Simulation summary

compound  space group  case  method  result  measured
GaAlP2  P3m1, no. 156  -  DFT (PBEsol)  lowest optical phonon at the zone centre (negative if imaginary) 85.77 cm⁻¹; mean linear thermal expansion coefficient at 300 K 3.636 10⁻⁶/K; thermal expansion coefficient across the c axis at 300 K 3.726 10⁻⁶/K; thermal expansion coefficient along the c axis at 300 K 3.458 10⁻⁶/K; mean Grüneisen parameter at 300 K 0.537; heat capacity at constant pressure at 300 K 85.12 J/(mol K)  -
FrLaO2  P63/mmc, no. 194  -  PBEsol, harmonic, at constant volume  harmonic heat capacity at 298 K by PBEsol 91.6 J/(mol K)  -
InBN2  P-4m2  -  DFT (PBEsol)  entropy at 298.15 K 55.20 J/(mol K)  -
rock salt strontium sulfide (SrS)  -  -  DFT-LDA  mean linear thermal expansion coefficient at 300 K 12.26 10⁻⁶/K; mean Grüneisen parameter at 300 K 1.417; heat capacity at constant pressure at 300 K 47.82 J/(mol K); entropy at 298.15 K 66.26 J/(mol K)  linear thermal expansion coefficient 14 10⁻⁶/K (rock salt, 298 K), heat capacity 48.7 J/(mol K) (298 K), standard entropy 16.3 cal/(mol K) (298.15 K, low-temperature calorimetry)
AlCrWO6  P42nm, no. 102  -  r2SCAN+U, quasi-harmonic to first order, at constant pressure, with the electrons' part, if any  heat capacity at constant pressure at 300 K by r2SCAN+U 157.5 J/(mol K)  -
DyPd2Pb  Fm-3m  -  PBEsol, harmonic  ratio of the lowest phonon gap's upper edge to its lower (1 if there is no gap) by PBEsol 1; zero-point energy by PBEsol 15.9 meV per atom; vibrational entropy at 298 K by PBEsol 199.2 J/(mol K)  -
Ti2CN  R-3m, no. 166  -  PBEsol, quasi-harmonic to first order, at constant pressure  heat capacity at constant pressure at 300 K by PBEsol 72.4 J/(mol K)  -
LuRu2Sn  Fm-3m, no. 225  -  PET-OMAD-S (machine-learned potential)  lowest optical phonon at the zone centre (negative if imaginary) 148.2 cm⁻¹; mean linear thermal expansion coefficient at 300 K 9.057 10⁻⁶/K; mean Grüneisen parameter at 300 K 1.857; heat capacity at constant pressure at 300 K 97.24 J/(mol K); entropy at 298.15 K 143.92 J/(mol K)  -
2H-zinc selenide (ZnSe)  -  -  PET-OMAD-S (machine-learned potential)  entropy at 298.15 K 72.80 J/(mol K)  ZnSe (F-43m): standard entropy 16.8 cal/(mol K) (298 K)
collapsed tetragonal Ca122 (CaFe2As2)  -  -  PET-OMAD-S (machine-learned potential)  lowest optical phonon at the zone centre (negative if imaginary) 152.5 cm⁻¹; mean linear thermal expansion coefficient at 300 K 14.18 10⁻⁶/K; mean Grüneisen parameter at 300 K 1.656; heat capacity at constant pressure at 300 K 116.05 J/(mol K); entropy at 298.15 K 141.45 J/(mol K)  -
D022 titanium trialuminide (TiAl3)  -  1.5 GPa  DFT (PBEsol)  entropy at 298.15 K 87.72 J/(mol K)  TiAl3 (I4/mmm) at ambient pressure: standard entropy 92.4 J/(mol K) (powder, 298.15 K, adiabatic calorimetry)
trisodium phosphate (Na3PO4)  Pnma, no. 62  -  a learned potential, harmonic, on a structure that the potential relaxed and DFT didn't  zero-point energy by a learned potential 72.8 meV per atom; vibrational entropy at 298 K by a learned potential 175.2 J/(mol K)  Na3PO4 (P-421c): standard entropy 41.54 cal/(mol K) (298.15 K, adiabatic calorimetry)
antifluorite lithium selenide (Li2Se)  -  -  DFT (PBEsol)  lowest optical phonon at the zone centre (negative if imaginary) 288.1 cm⁻¹; mean linear thermal expansion coefficient at 300 K 23.31 10⁻⁶/K; mean Grüneisen parameter at 300 K 1.207; heat capacity at constant pressure at 300 K 66.75 J/(mol K); entropy at 298.15 K 75.00 J/(mol K)  heat capacity 71.47 J/(mol K) (298.15 K), standard entropy 71.13 J/(mol K) (298.15 K)
HfGeS  P4/nmm, no. 129  element: Ge  a learned potential, harmonic, at constant volume, on a structure that the potential relaxed and DFT didn't  harmonic heat capacity at 298 K by a learned potential 68.7 J/(mol K)  -
Li5Mg3  Cmmm  -  DFT (PBEsol)  mean linear thermal expansion coefficient at 300 K 31.68 10⁻⁶/K; mean Grüneisen parameter at 300 K 1.142; heat capacity at constant pressure at 300 K 188.48 J/(mol K); entropy at 298.15 K 218.64 J/(mol K)  -
wurtzite InAs  P63mc  -  PET-OMAD-S (machine-learned potential)  entropy at 298.15 K 79.62 J/(mol K)  InAs (F-43m): standard entropy 75.7 J/(mol K) (single crystal, 298 K)